Computed values

Ba₃Bi₂TeO₉ [#165], r2SCAN-optimized structure; QSGW; computed band gap 4.51 eV
Au2InSb [Pm]; HSE06; computed band gap 0.00 eV
rubidium hexaiodotellurate [#225]; r²SCAN50; computed band gap 3.68 eV; vs measured: Rb2TeI6 (P4/mnc): optical gap 1.46 eV (300 K, diffuse reflectance)
Ba₃BiRu₂O₉ [#164]; HSE06; computed band gap 0.00 eV
cubic Laves phase NbCr₂, -1.2% axial strain in the [110] direction; HSE06; computed band gap 0.00 eV
Cs₂RbRhCl₆ [#225]; HSE06; computed band gap 3.54 eV
SrMgTl₂Cl₆ [#148]; GAM; computed band gap 4.33 eV
C₂H₆ONCl [#11]; HSE06; computed band gap 5.76 eV
LuCoGe [#189]; r²SCAN; computed band gap 0.00 eV
Zn₂SnSiAs₄ [#121]; HISS; computed band gap 1.10 eV
PtHg₄Cl₂ [#139]; HSE06; computed band gap 0.00 eV
C₂H₈INOGe [#2], external pressure of 4.5 GPa; DD-r²SCANH; computed band gap 5.32 eV
CaMnO2Cl [C2/m]; r²SCAN; computed band gap 1.17 eV
CaGe₂O₅ [#2], (100) plane strained biaxially by +1%; r²SCAN+D3(BJ)-ATM; computed band gap 3.37 eV
LiTl₂EuCl₆ [#14]; r²SCAN+rVV10; computed band gap 0.20 eV
ordered Ge₆.₅Si₀.₅C [#8], -3% axial strain in the [001] direction; r²SCAN; computed band gap 0.00 eV
Ag₂Au₄Zn₅ [#10]; r²SCAN; computed band gap 0.00 eV
Li3In3SiTe4Se4 [P2]; r²SCAN+rVV10; computed band gap 2.22 eV
Hf₂ON₂ [#15]; HSE06; computed band gap 3.37 eV
UO₂(HSO₄)₂ [#14]; HSE06; computed band gap 4.84 eV
lithium gallium sulfide [#33]; HSE06; computed band gap 4.23 eV; vs measured: band gap 4.15 eV (orthorhombic Pna21, single crystal, optical absorption)
Cs₂Pd₃USe₆ [#69]; HSE06; computed band gap 1.58 eV
Fr₃EuF₆ [#166]; HSE06; computed band gap 5.08 eV
Ni3InN [Pm-3m]; r²SCAN; computed band gap 0.00 eV